When trigonal YScN2 in #156 is calculated with PET-OMAD-S (machine-learned potential), the frequency of the lowest Γ-point optical mode (negative values denote imaginary frequencies) is 150.1 1/cm, the average linear CTE at room temperature is 5.358 10⁻⁶/K, the linear thermal expansion coefficient perpendicular to the c axis at room temperature is 8.901 10⁻⁶/K, the linear thermal expansion coefficient parallel to the c axis at room temperature is -1.726 10⁻⁶/K, the Grüneisen coefficient at a temperature of 300 K is 1.038 and the constant-pressure heat capacity at room temperature is 79.16 J/(mol K).
We ran a learned potential, harmonic, on a structure that the potential relaxed and DFT didn't on cubic ScPd2In in #225 and found that its ω_upper/ω_lower of the lowest phonon gap (MLIP, 1 if none) is 1.29, its zero-point vibrational energy (ZPVE) from a machine-learning interatomic potential is 25.1 meV/atom and its vibrational entropy at 298 K from a machine-learning potential is 154.8 J/(mol K).
We ran GGA-PBEsol on wolframite-type ScTaO4 in P2/c and found that its frequency of the lowest Γ-point optical mode (negative values denote imaginary frequencies) is 113.9 1/cm, its average linear CTE at room temperature is 3.706 10⁻⁶/K, its Grüneisen coefficient at a temperature of 300 K is 0.755, its constant-pressure heat capacity at room temperature is 113.04 J/(mol K) and its entropy at 298.15 K is 107.82 J/(mol K).
We ran r²SCAN, quasi-harmonic to first order, at constant pressure, with the electrons' part, if any on monoclinic Cu2Al2Si3P7 in #5 and found that its constant-pressure heat capacity Cp at room temperature computed with the r2SCAN functional is 294 J/(mol K).
We ran GGA-PBEsol on C15 ZrV2 in Fd-3m and found that its frequency of the lowest Γ-point optical mode (negative values denote imaginary frequencies) is 129.8 1/cm, its average linear CTE at room temperature is 12.37 10⁻⁶/K, its Grüneisen coefficient at a temperature of 300 K is 2.161, its constant-pressure heat capacity at room temperature is 76.62 J/(mol K) and its entropy at 298.15 K is 107.10 J/(mol K).
When orthorhombic K2PdAs2 in #63 is calculated with PBEsol, harmonic, at constant volume, the harmonic Cv(298 K) from PBEsol is 120.5 J/(mol K).
We ran PBEsol, harmonic on cubic SrIrSi in #198 and found that its top-to-bottom frequency ratio of the lowest-lying gap in the PBEsol phonon spectrum (1 when there is no gap) is 1.19, its PBEsol zero-point energy is 30.7 meV/atom and its vibrational entropy at 298 K (PBEsol) is 116.4 J/(mol K).
When B1 ZnO (at a pressure of 3 GPa) is calculated with PET-OMAD-S (machine-learned potential), the average linear CTE at room temperature is 14.55 10⁻⁶/K, the Grüneisen coefficient at a temperature of 300 K is 2.330, the constant-pressure heat capacity at room temperature is 44.16 J/(mol K) and the entropy at 298.15 K is 47.00 J/(mol K). In experiments on ZnO (Fm-3m), the linear thermal expansion coefficient is 15.9 10⁻⁶/K (nanostructure, 298 K, X-ray powder diffraction). In experiments on ZnO (hexagonal, P63mc) at ambient pressure, the heat capacity is 40.2 J/(mol K) (single crystal). In experiments on ZnO (wurtzite, P63mc) at ambient pressure, the Grüneisen parameter is 0.806 (single crystal, 293 K, ultrasonic pulse) and the standard entropy is 43.9 J/(mol K).
When cubic ordered YSb0.25P0.75 in #221 is calculated with PET-OMAD-S (machine-learned potential), the average linear CTE at room temperature is 8.400 10⁻⁶/K, the Grüneisen coefficient at a temperature of 300 K is 1.345, the constant-pressure heat capacity at room temperature is 47.18 J/(mol K) and the entropy at 298.15 K is 63.96 J/(mol K).
We ran PET-OMAD-S (machine-learned potential) on rhombohedral Mg2SiGeO6 in #146 and found that its average linear CTE at room temperature is 7.124 10⁻⁶/K, its linear thermal expansion coefficient perpendicular to the c axis at room temperature is 6.977 10⁻⁶/K, its linear thermal expansion coefficient parallel to the c axis at room temperature is 7.419 10⁻⁶/K, its Grüneisen coefficient at a temperature of 300 K is 1.274, its constant-pressure heat capacity at room temperature is 172.0 J/(mol K) and its entropy at 298.15 K is 127.6 J/(mol K).
We ran PET-OMAD-S (machine-learned potential) on antifluorite Rb2Se in Fm-3m and found that its average linear CTE at room temperature is 20.64 10⁻⁶/K, its Grüneisen coefficient at a temperature of 300 K is 0.955, its constant-pressure heat capacity at room temperature is 75.30 J/(mol K) and its entropy at 298.15 K is 159.60 J/(mol K). In experiments on it, the heat capacity is 74.7 J/(mol K) (298.15 K).
When BaAu4Cd2 in Pnnm is calculated with PBEsol, quasi-harmonic to first order, at constant pressure, with the electrons' part, if any, the Cp at room temperature (PBEsol) is 179.9 J/(mol K).
We ran PBEsol+DMFT at 600 K with a fixed double counting on monoclinic CoFeSe4 in #14 (double counting: fixed, kelvin: 600) and found that its relative DMFT spectral weight of the magnetic ions at the poorer gap edge (taken as 0 for no gap or a gap set by a wide band) is 0.0 % and its electronic heat capacity coefficient by DMFT is 27.6 mJ/(mol K²).
When hexagonal Sc2PbTe in #187 is calculated with PBEsol, harmonic, at constant volume, the harmonic Cv(298 K) from PBEsol is 95.6 J/(mol K).
We ran GGA-PBEsol on half-Heusler ZrCoSb and found that its frequency of the lowest Γ-point optical mode (negative values denote imaginary frequencies) is 207.9 1/cm, its average linear CTE at room temperature is 7.546 10⁻⁶/K, its Grüneisen coefficient at a temperature of 300 K is 1.605, its constant-pressure heat capacity at room temperature is 70.44 J/(mol K) and its entropy at 298.15 K is 89.40 J/(mol K). As measured, ZrCoSb (F-43m) has a linear thermal expansion coefficient of 8.8 10⁻⁶/K (polycrystal, 96% dense, 300 to 1073 K, push-rod dilatometer).
When B1 RbCl is calculated with PET-OMAD-S (machine-learned potential), the average linear CTE at room temperature is 37.40 10⁻⁶/K, the Grüneisen coefficient at a temperature of 300 K is 1.564, the constant-pressure heat capacity at room temperature is 51.60 J/(mol K) and the entropy at 298.15 K is 95.84 J/(mol K). In experiments on RbCl (Fm-3m), the linear thermal expansion coefficient is 36 10⁻⁶/K (300 K), the Grüneisen parameter is 0 (NaCl structure, low-temperature limit (T to 0 K)), the heat capacity is 12.27 cal/(mol K) (273 to 293 K) and the standard entropy is 95.9 J/(mol K) (298.15 K, evaluated compilation).